DFT results

According to r2SCAN+U, orthorhombic perovskite NaMnF3 has a highest phonon frequency ω_max of 494 cm-1, a highest LO phonon frequency at Γ of 494 cm-1, an average phonon frequency ⟨ω⟩ of 226 cm-1, a Debye characteristic temperature from the first moment of the phonon spectrum of 433 K, a largest gap in the vibrational density of states (VDOS) of 20 cm-1 and a zero-point energy of 42.0 meV/atom.

At the DFT (r2SCAN) level, PdPtAg (P3m1, #156) shows a Drude plasma frequency of 6.45 eV, a √⟨v_F²⟩ of 4.87 ×10⁵ m/s, a resistivity–mean free path product (ρλ) of 7.05 ×10⁻¹⁶ Ω m², a minimum plasma frequency of 5.26 eV, a maximum plasma frequency of 6.97 eV and a resistivity scaling figure of merit ρλ for the best axis of 5.91 ×10⁻¹⁶ Ω m².

At the r2SCAN+U+rVV10 level, Ba2CoCl6 (P2_1/c, #14) shows a mean atomic volume of 25.9 Å^3/atom. Experimentally, it has a volume of 26.37 Å³/atom (diffraction).

According to r2SCAN + spin-orbit coupling, free carriers (electrons) in RbScO2 (R-3m, #166) has a Seebeck coefficient at 900 K and a carrier concentration of 1e+18 cm⁻³ of -686 μV/K, a Seebeck coefficient at 900 K and a carrier concentration of 1e+19 cm⁻³ of -488 μV/K, a Seebeck coefficient at 900 K and a carrier concentration of 1e+20 cm⁻³ of -292 μV/K and a Seebeck coefficient at 900 K and a carrier concentration of 1e+21 cm⁻³ of -120 μV/K.